Simulation summary

Q: What does DFT (r2SCAN) give for ZnGa2TiO6 (R-3m, No. 166)?
A: The ΔH_f is -2.2 eV per atom.

Task: estimate the hybrid DFT (HSE06) result for BaPb2Nb2O8 (R3m, No. 160).
Answer: ΔH_f -2.4 eV per atom

Task: estimate the r²SCAN+rVV10 result for La2Sb (P4/nmm).
Answer: ΔH_f -1.1 eV per atom
Experiment gives La2Sb (I4/mmm) a formation enthalpy of -293.8 kJ/mol (300 K, direct-reaction isoperibol calorimetry).

Task: estimate the DFT-PBEsol result for Mn2FePb3 (Cmmm, No. 65).
Answer: ΔH_f 0.3 eV per atom